DFT results

1. CaNi2B2 (space group C2/c): r2SCAN reflectance (450 nm) 51 %, reflectance (550 nm) 50 %, reflectance (633 nm) 51 %, reflectance (650 nm) 52 %
2. V4WC4 (space group I4/m): PBEsol volume 9.8 Å³ per atom
3. NaAg$_{2}$ScCl$_{6}$ (space group R$\bar{3}$): r2SCAN lattice constant a 6.842 Å, lattice constant c 17.72 Å, density 3.442 g/cm³, mean distance to the nearest neighbour 2.551 Å, shortest distance from Sc to its first shell of neighbours 2.498 Å, longest distance from Sc to its first shell of neighbours 2.498 Å
4. L21 TbAu2In: r2SCAN colour CIELAB (L*) 89, colour CIELAB (a*) -4, colour CIELAB (b*) 19, colour CIELAB (C*) 20
5. α-MgSO$_{4}$: r2SCAN density 3.02 g/cm³, energy above competing phases -79 meV/atom, cohesive energy 4.79 eV/atom [experiment: density 2.96 g/cm³ (orthorhombic); MgSO4 (phase not stated): cohesive energy 2708.1 kJ/mol (298.15 K, atomisation enthalpy at 298 K)]
6. PbZrO$_{4}$ (space group I4$_{1}$/a), positive charge carriers (holes): r2SCAN + spin-orbit coupling highest power factor over relaxation time (300 K) 8.7 ×10¹⁰ W/(m K² s), highest power factor over relaxation time (600 K) 28 ×10¹⁰ W/(m K² s), highest power factor over relaxation time (900 K) 38 ×10¹⁰ W/(m K² s)
7. BaNiF5 (space group P212121): r2SCAN+U electrons per atom (filled shells, Ba 5p) 6.0, band centre from the valence band top (filled shells, Ba 5p) -9.32 eV, electrons per atom (filled shells, Ni 3d) 7.9, band centre from the valence band top (filled shells, Ni 3d) -3.21 eV, electrons per atom (filled shells, F 2p) 5.7, band centre from the valence band top (filled shells, F 2p) -2.59 eV
8. Mg2Cd2BeSe5 (space group Imm2): PBEsol mean electron effective mass 0.15 electron masses
9. I$_{2}$Br (space group C2), ε = +3% along [010], all other strain components zero: vdW-DF-C09 lowest optical phonon at the zone centre (negative if imaginary) 31.87 cm⁻¹
10. Li$_{2}$PbO$_{2}$ (space group P$\bar{1}$): r2SCAN electrons per atom (filled shells, Pb 6s) 1.6, band centre from the valence band top (filled shells, Pb 6s) -6.16 eV, electrons per atom (filled shells, Pb 6p) 1.3, band centre from the valence band top (filled shells, Pb 6p) -2.42 eV, electrons per atom (filled shells, O 2p) 5.2, band centre from the valence band top (filled shells, O 2p) -1.85 eV
11. ZnSe (space group I4/m): RS-DDH+SOC calculated smallest direct gap 2.606 eV [experiment: ZnSe (zincblende, F-43m): band gap 2.7 eV (298 K)]
12. PbReO$_{4}$Cl (space group Pmn2$_{1}$): r2SCAN powder d 1.76 pm/V, largest d with pump and harmonic polarised alike 2.88 pm/V, Miller ratio 0.059 pm/V
13. Ba3Mg2Au4Zn2 (space group P-3m1): r2SCAN elastic constant (C11) 58.8 GPa, elastic constant (C12) 49.1 GPa, elastic constant (C13) 30.6 GPa, elastic constant (C33) 51.8 GPa, elastic constant (C44) 11.4 GPa, elastic constant (C14) 0.2 GPa
14. MgHg3S2Se2 (space group R3m), -1% biaxial strain in the (0001) plane: r2SCAN volume 26.7 Å³ per atom
15. PtNi$_{2}$Ga (space group I$\bar{4}$m2): PBEsol volume 12.3 Å³ per atom
16. Re on InP(110): r2SCAN with HSE06 band edges (remark: this method failed a lab check: a barrier's change between two contacts on one III–V crystal; this method failed a lab check: a barrier's change between two nitrides or other such compounds on Si or Ge) electron barrier 0.214 eV, hole barrier 1.12 eV
17. CuAu-ordered Ga$_{2}$SbAs, C atom occupying a Sb lattice site, under the most favorable growth conditions for the defect: r2SCAN+rVV10 with HSE06 band edges formation energy with Fermi level at valence band top (charge 0) 1.90 eV, formation energy with Fermi level at valence band top (charge -1) 1.92 eV
18. GaAlSb$_{2}$ (space group I$\bar{4}$2d), electron carriers: r2SCAN + spin-orbit coupling (remark: The undoped crystal's own electrons and holes change the coefficient by 10 μV/K or more up to 10¹⁸ per cm³ at 900 K, and the second set's often at heavier doping and lower temperature too. Those values hang on the gap, and on giving electrons and holes the same relaxation time. r2SCAN usually makes a gap too narrow. HSE06 gives these bands a gap of 1.23 eV) highest power factor over relaxation time (300 K) 23 ×10¹⁰ W/(m K² s), highest power factor over relaxation time (600 K) 70 ×10¹⁰ W/(m K² s), highest power factor over relaxation time (900 K) 120 ×10¹⁰ W/(m K² s)
19. 3R-MoSeS, electron carriers: HSE06 + spin-orbit coupling Seebeck coefficient at 300 K (doping 1e+18 per cm³) -615 μV/K, Seebeck coefficient at 300 K (doping 1e+19 per cm³) -419 μV/K, Seebeck coefficient at 300 K (doping 1e+20 per cm³) -236 μV/K, Seebeck coefficient at 300 K (doping 1e+21 per cm³) -83 μV/K
20. LuPa2O6 (space group Immm): r2SCAN mean Bader basin volume (Lu) 11.6 Å³, mean Bader basin volume (Pa) 15.5 Å³, mean Bader basin volume (O) 12.3 Å³
21. Ga$_{2}$Se$_{2}$S (space group Cc): r2SCAN highest phonon frequency 415 cm-1, highest longitudinal phonon frequency at gamma 415 cm-1, mean phonon frequency 180 cm-1, Debye temperature of the mean phonon frequency 346 K, widest phonon gap 104 cm-1, zero point energy 33.6 meV/atom
22. α-Ga$_{2}$O$_{3}$ (space group R$\bar{3}$c), under biaxial strain of -1.2% in the (10$\bar{1}$0) plane: HSE06+BSE refractive index at 589 nm with excitons 1.997 [experiment: Ga2O3 (R-3c): refractive index 2.01 (film, 269 nm, at 633 nm, spectroscopic ellipsometry)]
23. YFeBN (space group P4/nmm): r2SCAN mean Bader basin volume (Y) 12.6 Å³, mean Bader basin volume (Fe) 11.9 Å³, mean Bader basin volume (B) 7.8 Å³, mean Bader basin volume (N) 14.0 Å³
24. SrCaCl$_{4}$ (space group P4/nmm), 2/2 SL: r2SCAN volume 26.7 Å³ per atom
25. MgNbPd2 (space group P4/mmm): r2SCAN volume 15.8 Å³ per atom
26. K$_{2}$NaIrO$_{4}$ (space group I$\bar{4}$): r2SCAN hole mass (in the ab plane) 10 m_e, hole mass (along c) 9.8 m_e
27. Pd$_{5}$PtSn$_{2}$ (space group Pbam): r2SCAN field gradient Vzz (Sn) 0.20 ×10²¹ V/m², field gradient's asymmetry (Sn) 0.39
28. BaCaTaN$_{3}$ (space group Cmcm), electron carriers: HSE06 + spin-orbit coupling Seebeck coefficient at 300 K (doping 1e+18 per cm³) -443 μV/K, Seebeck coefficient at 300 K (doping 1e+19 per cm³) -257 μV/K, Seebeck coefficient at 300 K (doping 1e+20 per cm³) -111 μV/K, Seebeck coefficient at 300 K (doping 1e+21 per cm³) -38 μV/K
29. L12 Cu$_{3}$Al, Cu 2p core level, reference: copper, in space group 225: r2SCAN binding energy from the Fermi level 933.31 eV, binding energy shift 0.61 eV, initial state part of the shift 0.66 eV, screening part of the shift -0.05 eV
30. Sc6CoIn2 (space group P-62m): r2SCAN formation energy -0.37 eV per atom
31. Cr2Cu2As3O (space group P4/nmm): r2SCAN+rVV10 net magnetic moment 0.00 μB per atom
32. monoclinic IrO6Sr3Zn (space group No. 15), Zn(2p3/2) photoemission peak: HSE06 binding energy from the valence band top 1018.00 eV